G₀W₀@r2SCAN run on Tl4PbTe3 in I4/mcm, on the r2SCAN+rVV10 structure finished: calculated band gap = 0.65 eV; vs experimental value: band gap 0.19 eV (tetragonal, single crystal, ellipsometry / UV-vis diffuse reflectance)
TASK run on AlSiTe in R-3m finished: calculated band gap = 1.60 eV
HSE06 run on La2AlN3 in C2/c finished: calculated band gap = 2.57 eV
HSE06 run on Tl3LaY2S6 in C2/m finished: calculated band gap = 2.30 eV
r2SCAN run on Mg2TiPd3 in P4/mmm finished: calculated band gap = 0.00 eV
HSE06 run on manganese hexafluorozirconate (MnZrF6) in R-3 finished: calculated band gap = 5.53 eV
DD-PBE0 run on CuScS2 in I-42d, +1.12% shear strain between [001] and [110] finished: calculated band gap = 2.02 eV; vs experimental value: unstrained CuScS2 (P3m1): band gap 1.8 eV (optical absorption)
HISS run on Sn3Ge2Si3 in P3m1 finished: calculated band gap = 0.00 eV
SOGGA run on GeSi3 in Cmme finished: calculated band gap = 0.00 eV
DD-RSH-CAM with spin-orbit coupling run on lanthanum fluoride (LaF3) in Pmmn finished: calculated band gap = 11.72 eV; vs experimental value: LaF3 (P-3c1): band gap 11.2 eV (at an unstated temperature)
MS-B86bl run on HfZrMoRh in P4mm finished: calculated band gap = 0.00 eV
LDA run on β-divanadium nitride finished: calculated band gap = 0.00 eV
r2SCAN run on SrPdCuAl5 in P4mm finished: calculated band gap = 0.00 eV
HSE06 run on TlBiO3 in R3c finished: calculated band gap = 2.71 eV
TASK run on naphthalene (C10H8) finished: calculated band gap = 3.72 eV; vs experimental value: band gap 5.5 eV (upper end of the quoted range of measured gaps)
HSE06 run on Li2PaSbO6 in R-3 finished: calculated band gap = 4.85 eV